Simulation summary

KTlCdSiS4 [I222, No. 23] by PET-OMat-S+D3(BJ) (machine-learned potential) => lowest Γ-point phonon frequency excluding acoustic modes (imaginary reported as negative) 35.91 cm^-1
Ca2Sb2O7 [Imma] by r2SCAN meta-GGA => E_f -2.36 eV atom⁻¹
Sc3MgGa2 [P-3m1, No. 164] by r2SCAN meta-GGA => Sc–Ga nearest-neighbor distance 2.83 Å, Sc–Mg nearest-neighbor distance 2.97 Å
copper(II) metavanadate [P-1, No. 2] by HSEsol => computed smallest valence-to-conduction band separation at the same k-point 3.76 eV, volumetric mass density 3.86 g cm⁻³, energy above the convex hull of competing phases -8 meV/atom
copper oxoselenite [P2_1/c, No. 14], T = 600 K by r2SCAN meta-GGA => κ_L along a 2.0 W m-1 K-1, b-direction phonon thermal conductivity k_ph 2.3 W m-1 K-1, lattice part of the thermal conductivity along c 1.7 W m-1 K-1
indium(II) oxide [I4/mmm, No. 139] by SG4 => lowest Γ-point phonon frequency excluding acoustic modes (imaginary reported as negative) 129.8 cm^-1
BaAg2SnS4 [I222, No. 23], geometry: r2SCAN by HISS => computed band gap 1.84 eV [observed: band gap = 1.88 eV (orthorhombic, single crystal)]
CaSnN2 [I-42d] by r2SCAN+SOC => r2SCAN gap with SOC 1.71 eV [observed: CaSnN2 (R-3m): band gap = 2.3 eV (UV-vis diffuse reflectance)]